Simulation summary

[DFT (LDA)] ZrNi2Zn3 (space group P6/mmm): mean atomic volume = 13.4 Å^3/atom
[r²SCAN+rVV10] ZrTe4 (space group P4/mcc): mean atomic volume = 31.7 Å^3/atom
[DFT-r2SCAN] La4Pd12Si (space group Im-3m): mean atomic volume = 18.5 Å^3/atom
[DFT (LDA)] bcc In: mean atomic volume = 24.9 Å^3/atom [observed: In (I4/mmm): volume = 26.02 Å³/atom (diffraction)]
[TM] LiVPtZn (space group F-43m): mean atomic volume = 13.2 Å^3/atom
[MS2] fluorite CaF2: mean atomic volume = 13.6 Å^3/atom [observed: volume = 13.59 Å³/atom (diffraction)]
[r²SCAN+rVV10] Rb4Pu3HfSe8 (space group R-3m): mean atomic volume = 30.6 Å^3/atom
[DFT-HSE06] Ba2Zr7O16 (space group R-3): mean atomic volume = 13.1 Å^3/atom
[DFT-r2SCAN] MoMnIrGe (space group F-43m), +1% uniaxial strain along [001] (remark: doubtful): mean atomic volume = 14.1 Å^3/atom
[DFT-r2SCAN] Sc6Sn2P (space group P-62m): mean atomic volume = 21.8 Å^3/atom
[DFT (LDA)] Na2WO4 (space group Fd-3m): mean atomic volume = 12.7 Å^3/atom [observed: volume = 13.59 Å³/atom (298 K, diffraction)]
[N12] USbS (space group I4/mmm): mean atomic volume = 22.2 Å^3/atom